Task: estimate the r2SCAN+SOC result for NbHSe2 (R3m).
Answer: r2SCAN gap with the coupling 1.54 eV

Q: What does r2SCAN+SOC give for KLaSe2 (P6_3/mmc)?
A: The r2SCAN gap with the coupling is 2.53 eV.

Task: estimate the r2SCAN+SOC result for Sr2Zn3F10 (C2/m).
Answer: r2SCAN gap with the coupling 5.07 eV

Task: estimate the r2SCAN+SOC result for SrHfSi2O7 (C2).
Answer: r2SCAN gap with the coupling 5.74 eV

Task: estimate the r2SCAN+SOC result for RbTlSrCl6 (P-31c).
Answer: r2SCAN gap with the coupling 3.09 eV

Task: estimate the r2SCAN+SOC result for SnTaF7 (P2_1/m).
Answer: r2SCAN gap with the coupling 4.49 eV

Q: What does r2SCAN+SOC give for Cs3MoReO8 (R3m)?
A: The r2SCAN gap with the coupling is 3.54 eV.

Q: What does r2SCAN+SOC give for La2(HPO3)3·2H2O (P-1)?
A: The r2SCAN gap with the coupling is 5.49 eV.

Task: estimate the r2SCAN+SOC result for SrCaAsCl (R3m).
Answer: r2SCAN gap with the coupling 1.58 eV

Task: estimate the r2SCAN+SOC result for Na6BrCl5 (C2/m).
Answer: r2SCAN gap with the coupling 5.55 eV

Task: estimate the r2SCAN+SOC result for C12H10CrO6 (P2_1).
Answer: r2SCAN gap with the coupling 2.34 eV

Task: estimate the r2SCAN+SOC result for C6H5O3N (P21).
Answer: r2SCAN gap with the coupling 2.90 eV

Q: What does r2SCAN+SOC give for CsTl2AcCl6 (R3)?
A: The r2SCAN gap with the coupling is 4.21 eV.

Q: What does r2SCAN+SOC give for Rb2PbZnO4 (I-4)?
A: The r2SCAN gap with the coupling is 1.26 eV.

Task: estimate the r2SCAN+SOC result for HgCd4F10 (R-3m).
Answer: r2SCAN gap with the coupling 2.34 eV

Measurements on PbVO2(SeO3)F (orthorhombic) find a band gap of 2.69 eV.
Q: What does r2SCAN+SOC give for PbVO2(SeO3)F (Pbca)?
A: The r2SCAN gap with the coupling is 2.98 eV.

Task: estimate the r2SCAN+SOC result for BaIn2TiF8 (P2/m).
Answer: r2SCAN gap with the coupling 1.68 eV

Q: What does r2SCAN+SOC give for BaCaCdBi2 (Cmc21)?
A: The r2SCAN gap with the coupling is 0.00 eV.

Task: estimate the r2SCAN+SOC result for reznitskyite (CaMgVO4F).
Answer: r2SCAN gap with the coupling 4.23 eV

Task: estimate the r2SCAN+SOC result for C16H16NOP (P2_1).
Answer: r2SCAN gap with the coupling 3.31 eV

Task: estimate the r2SCAN+SOC result for RbTaOI4 (C2).
Answer: r2SCAN gap with the coupling 1.10 eV

Task: estimate the r2SCAN+SOC result for AsOF (P2_1/c).
Answer: r2SCAN gap with the coupling 4.53 eV

Q: What does r2SCAN+SOC give for C10H16MgO14 (P2/m)?
A: The r2SCAN gap with the coupling is 2.96 eV.

Experiment gives BaHgSe2 (Pmc21) a band gap of 1.56 eV (optical diffuse reflectance spectroscopy).
Task: estimate the r2SCAN+SOC result for BaHgSe2 (Pmc2_1).
Answer: r2SCAN gap with the coupling 1.10 eV

As measured, V2O5 (Pmmn) has a band gap of 2.17 eV (n-type, bulk oxide).
Q: What does r2SCAN+SOC give for ζ-V2O5 (C2/m)?
A: The r2SCAN gap with the coupling is 1.77 eV.

Q: What does r2SCAN+SOC give for Na3NpO4(OH)2·6H2O (C2/c)?
A: The r2SCAN gap with the coupling is 1.50 eV.

Q: What does r2SCAN+SOC give for Ag3Co(NH3)2(CN)6 (C2/c)?
A: The r2SCAN gap with the coupling is 3.14 eV.

Task: estimate the r2SCAN+SOC result for Cs5TlF6 (C2/m).
Answer: r2SCAN gap with the coupling 4.91 eV

Q: What does r2SCAN+SOC give for PaRhSbH (P3m1)?
A: The r2SCAN gap with the coupling is 0.13 eV.

Task: estimate the r2SCAN+SOC result for NaLiBa2Cl6 (P2_1/c).
Answer: r2SCAN gap with the coupling 6.38 eV

Task: estimate the r2SCAN+SOC result for C12H12N2O2 (C2/c).
Answer: r2SCAN gap with the coupling 2.84 eV

In experiments on Sc2Se3 (Fddd), the band gap is 2.13 eV.
Q: What does r2SCAN+SOC give for Sc2Se3 (C2/m)?
A: The r2SCAN gap with the coupling is 0.79 eV.